crystal	symmetry	system	theory	result	expt.
EuCN<sub>2</sub>	R-3m	-	r2SCAN+rVV10	site magnetic moment (max.) 6.73 Bohr magnetons; volume magnetization μ<sub>0M</sub> 1.25 T; absolute spin polarisation at the Fermi level 100 %; magnetic energy difference ΔE = E<sub>other</sub> − E<sub>FM</sub> (lowest-energy other order) 7 meV per magnetic atom	-
PdCoCl<sub>4</sub>	P2/m	-	r2SCAN+rVV10	ΔE<sub>f</sub> -0.8 eV/atom	-
FeVSb	Cmcm	-	r2SCAN meta-GGA	volume 15 Å3/atom	-
Mg11Cu8Sn5Sb6	C2	-	r2SCAN meta-GGA	density ρ 5.51 g/cm³; energy above the lowest-energy combination of other phases 65 meV atom⁻¹; cohesion energy 2.96 eV/atom; density of states at the Fermi energy 0.31 per eV per atom	-
GaAlSb2	R-3m	-	PET-OMAD-S (machine-learned potential)	frequency of the lowest Γ-point optical mode (negative values denote imaginary frequencies) 68.99 cm^-1	-
CuNi<sub>2</sub>Co<sub>2</sub>	-	(001) film, thickness: approx. 12 Å, indexing: ordered cell, substitution: Ir for outermost Co	DFT (PBEsol)	net spin moment 0.5 Bohr magnetons per atom	-
CsBCl<sub>4</sub>	I4<sub>1</sub>/amd	-	DFT-LDA	attenuation length at a wavelength of 30.4 nm from time-dependent DFT 176.5 nm; attenuation length at a wavelength of 58.4 nm from time-dependent DFT 11.1 nm; TDDFT reflectance at 30.4 nm 0.35 %; TDDFT reflectance at 58.4 nm 7.8 %; absorption length ratio L<sub>abs</sub>(30.4 nm)/L<sub>abs</sub>(58.4 nm) 15.9	-
CaAg5P	P4/nmm	-	DFT (PBEsol)	room-temperature resistivity 8 micro-ohm cm	-
CoSbS	P2<sub>1</sub>3	-	HSEsol	calculated direct gap E<sub>g</sub>,dir 1.485 eV	CoSbS (Pbca): band gap 0.69 eV (thermal gap from high-temperature resistivity, Arrhenius fit of resistivity)
AlMoTi<sub>2</sub>	Fm-3m	-	r2SCAN meta-GGA	volume 16 Å3/atom	-
BeTe	F-43m	+1% uniaxial strain along [111]	DFT (PBEsol)	ν<sub>VRH</sub> 0.220; polycrystalline longitudinal elastic wave velocity v<sub>l</sub> 4.724 km/s; polycrystalline transverse sound velocity 2.831 km/s; Θ<sub>D</sub> (elastic) 331.9 K	-
rock-salt PbSe	Fm-3m	-	DFT (PBE)	VRH shear modulus G 27.43 GPa; isotropic Young's modulus in the Voigt–Reuss–Hill (VRH) scheme 68.88 GPa; single-crystal elastic constant C11 116.3 GPa; single-crystal elastic constant C12 12.35 GPa; single-crystal elastic constant C44 17.35 GPa	shear modulus 26.2 GPa (isotropic average of measured elastic constants), Young's modulus 66.9 GPa (clausthalite), C11 123.7 GPa (rock salt, 298 K), C12 19 GPa (300 K), C44 15.91 GPa (298 K)